{"compound": "TaSiC2", "space_group": "P-4m2", "method": "DFT-r2SCAN", "ΔHf [eV per atom]": 0.11}
{"compound": "CsNa3Cl4", "space_group": "No. 221", "method": "r2SCAN+D3(BJ)", "remark": "doubtful: it includes the strain energy of another functional's geometry", "ΔHf [eV per atom]": -1.99}
{"compound": "BaMn3CuP3", "space_group": "No. 65", "method": "DFT-r2SCAN", "ΔHf [eV per atom]": -0.77}
{"compound": "high-pressure rhombohedral KO3Cl", "expt.": "KO3Cl (P21/m): formation enthalpy -397.73 kJ/mol (298.15 K)", "method": "MACE-MPA-0+D3(BJ) (machine-learned potential)", "ΔHf [eV per atom]": -1.02}
{"compound": "copper(I) vanadate", "space_group": "No. 121", "method": "r2SCAN+U", "ΔHf [eV per atom]": -1.28}
{"compound": "BaAgZnSb2", "space_group": "No. 129", "method": "DFT-r2SCAN", "ΔHf [eV per atom]": -0.54}
{"compound": "Ba3MgS4", "space_group": "Pm-3m", "method": "DFT-PBEsol", "ΔHf [eV per atom]": -1.77}
{"compound": "TaNbS4", "space_group": "P2/m", "method": "optB86b-vdW", "ΔHf [eV per atom]": -1.11}
{"compound": "TaHf2C3", "space_group": "P-3m1", "method": "DFT-r2SCAN", "ΔHf [eV per atom]": -1.04}
{"compound": "ScZrCu2", "space_group": "No. 123", "method": "DFT-r2SCAN", "ΔHf [eV per atom]": -0.18}
{"compound": "ThTiBr8", "space_group": "No. 215", "method": "r2SCAN+rVV10", "ΔHf [eV per atom]": -1.45}
{"compound": "zinc-blende magnesium selenide", "expt.": "MgSe (phase not stated): formation enthalpy -65.2 kcal/mol (298 K)", "method": "DFT-PBE", "ΔHf [eV per atom]": -1.25}
{"compound": "GaAlSe3", "space_group": "No. 148", "method": "DFT-PBE", "ΔHf [eV per atom]": -0.60}
{"compound": "FrAgAt2", "space_group": "No. 129", "method": "r2SCAN+rVV10", "ΔHf [eV per atom]": -0.84}
{"compound": "AgPbMgF5", "space_group": "No. 2", "method": "DFT-r2SCAN", "ΔHf [eV per atom]": -2.69}
{"compound": "SiH2", "space_group": "No. 63", "method": "r2SCAN+rVV10", "ΔHf [eV per atom]": 0.03}
{"compound": "ScTiRuB2", "space_group": "No. 26", "method": "DFT-PBEsol", "ΔHf [eV per atom]": -0.77}
{"compound": "ReIr2Ge5As2", "space_group": "No. 107", "method": "DFT-r2SCAN", "ΔHf [eV per atom]": -0.14}
{"compound": "CsAs2F7", "space_group": "P2/c", "method": "DFT-PBEsol", "ΔHf [eV per atom]": -2.31}
{"compound": "Sc2GaN3", "space_group": "No. 139", "method": "DFT-PBE", "remark": "doubtful: it includes the strain energy of another functional's geometry", "ΔHf [eV per atom]": -1.22}
{"compound": "Ni2TiSi", "space_group": "No. 225", "method": "DFT-PBE", "ΔHf [eV per atom]": -0.63}
{"compound": "NaSn2", "space_group": "No. 12", "expt.": "formation enthalpy -62.75 kJ/mol (298 K, acid solution calorimetry)", "method": "DFT-PBEsol", "ΔHf [eV per atom]": -0.18}
{"compound": "Ta3Nb2CrN6", "space_group": "P3", "method": "SevenNet-0 (machine-learned potential)", "ΔHf [eV per atom]": -0.78}
{"compound": "Heusler HfCu2Al", "space_group": "No. 225", "method": "TPSS", "remark": "doubtful: it includes the strain energy of another functional's geometry", "ΔHf [eV per atom]": -0.33}
{"compound": "LiInSiTe4", "space_group": "No. 82", "method": "r2SCAN+rVV10", "ΔHf [eV per atom]": -0.46}
{"compound": "Ag2NiSn", "space_group": "No. 129", "method": "DFT-PBE", "remark": "doubtful: it includes the strain energy of another functional's geometry", "ΔHf [eV per atom]": 0.05}
{"compound": "CaSiF6", "space_group": "Fm-3m", "expt.": "CaSiF6 (tetragonal): formation enthalpy -2824 kJ/mol, or -3.659 eV/atom (298.15 K)", "method": "DFT-r2SCAN", "ΔHf [eV per atom]": -3.77}
{"compound": "Sr2Hg", "space_group": "No. 123", "method": "DFT-r2SCAN", "ΔHf [eV per atom]": -0.40}
{"compound": "Rb3BN2", "space_group": "No. 15", "method": "r2SCAN+rVV10", "ΔHf [eV per atom]": -0.55}
{"compound": "ZrTi3As2", "space_group": "No. 107", "method": "DFT-r2SCAN", "ΔHf [eV per atom]": -1.00}
{"compound": "W2RhAl5", "space_group": "No. 123", "method": "r2SCAN+rVV10", "remark": "doubtful: it includes the strain energy of another functional's geometry", "ΔHf [eV per atom]": -0.14}
{"compound": "CoCu2AgAu7O2", "space_group": "No. 156", "method": "r2SCAN+rVV10", "ΔHf [eV per atom]": -0.34}